Calculated properties

Calculations on the trigonal Sb2Te(0001)/orthorhombic PdGe(011) interface with r2SCAN+rVV10 yield a work of separation of 0.771 J/m², a shortest distance across of 2.72 Å and a contact potential of -0.562 eV. Calculations on tetragonal LaOCl with RPBE yield a formation energy of -3.02 eV/atom. When it is measured, the formation enthalpy is -1028 kJ/mol (powder, 298 K, oxide melt drop solution calorimetry). With HSE, we obtain for Cu2Al6O5(BO3)4 in Cm a largest atomic moment of 0.76 μB, a magnetisation of 0.00 T and a lead of parallel spins over the best other order of -2 meV per magnetic atom. With HSE, we obtain for NaTl2InF6 in Fm-3m a computed least direct gap of 5.49 eV, a computed band gap with spin-orbit coupling of 5.31 eV and a computed least direct gap with spin-orbit coupling of 5.31 eV. With r²SCAN, we obtain for LaSc3Al4 in Pmma a field gradient Vzz (La) of 9.02 ×10²¹ V/m², a field gradient's asymmetry (La) of 0.44, a quadrupole coupling size (La) of 44.9 MHz and a highest NQR line (La) of 9.44 MHz. Calculations on Cu3Au8Al2 in Cmmm with r²SCAN yield a mean Bader charge (Cu) of 0.35 e, a mean Bader charge (Au) of -0.65 e and a mean Bader charge (Al) of 2.08 e. With r2SCAN+rVV10, we obtain for Tl2TcBr2F4 in C2/m a sizes of spin moments (with spin-orbit coupling, Tc) of 1.68 μB. With SCAN+rVV10, we obtain for Sn2ZrSiO6 in R3 a hole mass (harmonic mean over directions) of 0.481 m_e.